Tl5NbS4Cl2 [Amm2]
functional: r2SCAN+rVV10
V/N: 30.5 Å³/atom

Mn2CrSi6 [C222]
functional: r2SCAN meta-GGA
V/N: 11.6 Å³/atom

VTi47Ge47Si [Pm]
functional: r2SCAN meta-GGA
V/N: 15.9 Å³/atom

MoLaN3 [R3c]
functional: HSE06 hybrid DFT
V/N: 12.9 Å³/atom

LiSrSb [P63/mmc]
functional: DFT (PBEsol)
V/N: 27.2 Å³/atom
experiment: LiSrSb (Pnma): volume = 27.29 Å³/atom (diffraction)

AlNiCrTi [F-43m]
functional: r2SCAN meta-GGA
V/N: 14.0 Å³/atom

LiC5H3O4N2·H2O [P1]
functional: r2SCAN+rVV10
V/N: 9.1 Å³/atom
experiment: volume = 9.52 Å³/atom (110 K, diffraction)

ZrLi4S4 [I-42m]
functional: r2SCAN meta-GGA
V/N: 22.1 Å³/atom

CoTa3 [Cmcm]
functional: HSE06 hybrid DFT
remark: doubtful: a missing or small moment may come from starting with too little spin, or none
V/N: 16.1 Å³/atom

ordered Pb2MgSe2.5Te0.5 [P-3m1]
functional: HSE06 hybrid DFT
V/N: 27.3 Å³/atom

Sb2OSe2 [Cmc21]
functional: DFT-LDA
V/N: 22.4 Å³/atom

HfAg2Br4Cl2 [C2/m]
functional: r2SCAN+D3(BJ)
V/N: 27.7 Å³/atom

As2S3 [Pnma]
functional: r2SCAN+rVV10
V/N: 22.0 Å³/atom
experiment: As2S3 (P21/c): volume = 23.38 Å³/atom (diffraction)

TiV2Ag2S6 [C2/m]
functional: DFT (PBEsol)
V/N: 18.7 Å³/atom

VBa2Cl6 [P21/c]
functional: r2SCAN+U+rVV10
V/N: 27.1 Å³/atom

Sn2Co4YGeSb9 [P1]
functional: r2SCAN+rVV10
V/N: 21.5 Å³/atom